Calculated properties

Q: What does r²SCAN give for WGe (P$\bar{6}$m2)?
A: The basal-plane ρ$_{e}$-ph at 300 K is 23.96 μΩ-cm, the phonon-limited electrical resistivity ρ$_{c}$ at 300 K is 7.424 μΩ-cm, the electron-phonon mass enhancement parameter λ is 0.171 and the electronic MFP λ$_{e}$ (T = 300 K) is 18.01 nm.

Q: What does r²SCAN give for YbZnGaH (P4/nmm)?
A: The decomposition energy (negative if stable) is 38 meV/atom and the DOS at the Fermi level is 0.57 per eV per atom.

Task: estimate the PET-OMat-S+D3(BJ) (machine-learned potential) result for BAlP2 (R3m).
Answer: atomic volume 15.7 Å³ per atom

Q: What does derived from G0W0 with the Bethe-Salpeter equation (from r²SCAN) give for LiScO$_{2}$ (I4$_{1}$/amd)?
A: The calculated absolute deviation of the optical gap from 5.2 eV is 1.06 eV.

In the lab, Cs2AgInBr6 (Fm-3m) shows an optical gap of 2.36 eV (powder, diffuse reflectance).
Q: What does HSE give for double perovskite Cs$_{2}$AgInBr$_{6}$ (Fm$\bar{3}$m)?
A: The calculated bandgap energy is 1.33 eV.

Q: What does HSE give for TiSb$_{2}$O$_{5}$ (Pbcn)?
A: The calculated smallest direct band-gap energy E$_{g}$,dir is 1.95 eV.

Q: What does r²SCAN give for CsCl-type RuAl?
A: The electron-phonon mass enhancement parameter λ is 0.389 and the electronic MFP λ$_{e}$ (T = 300 K) is 8.762 nm.

Q: What does GGA-PBEsol give for TiVSiGe (Cmm2)?
A: The atomic volume is 14.1 Å³ per atom.

Measurements on ZrAg (P4/nmm) find a volume of 19.85 Å³/atom (diffraction).
Q: What does r²SCAN give for B11 ZrAg (P4/nmm)?
A: The atomic volume is 20.0 Å³ per atom.

Task: estimate the r²SCAN+rVV10 with independent particles and HSE06's gap, at 589 nm result for Cs$_{3}$OBr (P6$_{3}$/mmc).
Answer: double refraction at 589 nm (if that is longer than the direct-gap wavelength) 0.024 and refractive index at 589 nm (for photon energies below the direct gap) 1.86

As measured, LaScO3 (Pnma) has a refractive index of 2.11 (film, ellipsometry at 400 nm).
Task: estimate the LDA result for LaScO3 (P-6m2).
Answer: lowest zone-center optical phonon frequency (negative if imaginary) 121.6 1/cm, mean electronic dielectric constant ε$_{∞}$ 4.036 and static refractive index n(0) averaged over directions 2.009

Task: estimate the PET-OMat-S (machine-learned potential) result for TaPt2Si3 (Pmc21).
Answer: lowest zone-center optical phonon frequency (negative if imaginary) 39.93 1/cm